r²SCAN run on Co5Si3 (space group I4/mcm) finished: volume = 11 Å³/atom
r²SCAN run on F12NaRb2Sc3 (space group R-3m) finished: volume = 18 Å³/atom
HSE12 run on CGe3Si4 (space group P-4m2) finished: volume = 18 Å³/atom
rVV10 run on manganese ditelluride (space group P-3m1) finished: volume = 27 Å³/atom [measured: MnTe2 (Pa-3): volume 27.89 Å³/atom (diffraction)]
r2SCAN+rVV10 run on C30H22N2S6 (space group P-1) finished: volume = 10 Å³/atom
MACE-MPA-0 (machine-learned potential) run on Nb6V (space group R-3) finished: volume = 18 Å³/atom
r2SCAN+D4 run on BiLi5S4 (space group P2/m) finished: volume = 18 Å³/atom
HSE run on Fe2Ni11O14 (space group P-1) finished: volume = 9 Å³/atom
GGA-PBEsol run on AsK2Li4Sb (space group Pmm2) finished: volume = 25 Å³/atom
r²SCAN run on Ca2In2Mg (space group P4/mbm) finished: volume = 29 Å³/atom
GGA-PBEsol run on AsGaSiSr2 (space group P2_1/m) finished: volume = 28 Å³/atom
r²SCAN run on NaCdGe (space group Imm2) finished: volume = 22 Å³/atom
GGA-PBEsol run on cadmium polonide (space group P6_3mc) finished: volume = 37 Å³/atom [measured: CdPo (F-43m): volume 37.01 Å³/atom (diffraction)]
PET-OMat-S (machine-learned potential) run on ScGaAlN3 (space group P3m1) finished: volume = 10 Å³/atom
r2SCAN+rVV10 run on GeSe3TeZr (space group Cmc2_1) finished: volume = 26 Å³/atom
r²SCAN run on Ge2O4Sc4Te (space group C2/c), no spin finished: volume = 16 Å³/atom
r2SCAN+rVV10 run on Co2InNi2U (space group Pm) finished: volume = 14 Å³/atom
AM05 run on BeNaSb (space group P-6m2) finished: volume = 24 Å³/atom [measured: BeNaSb (P63/mmc): volume 23.10 Å³/atom (diffraction)]
r²SCAN run on F5LiSe (space group Cc) finished: volume = 14 Å³/atom
r²SCAN run on dhcp gadolinium finished: volume = 34 Å³/atom [measured: Gd (Im-3m): volume 33.22 Å³/atom (diffraction)]
HSE run on MgAlBO4 (space group Pnma) finished: volume = 9 Å³/atom [measured: volume 8.66 Å³/atom (diffraction)]
r2SCAN+rVV10 run on C8H7NO2S (space group P2_1/c) finished: volume = 10 Å³/atom
r2SCAN+rVV10 run on TlCaIn2Br5 (space group Cmc21) finished: volume = 35 Å³/atom
r²SCAN run on niobium monosulfide (space group Fm-3m), no spin finished: volume = 16 Å³/atom [measured: NbS (P-6m2): volume 15.55 Å³/atom (diffraction)]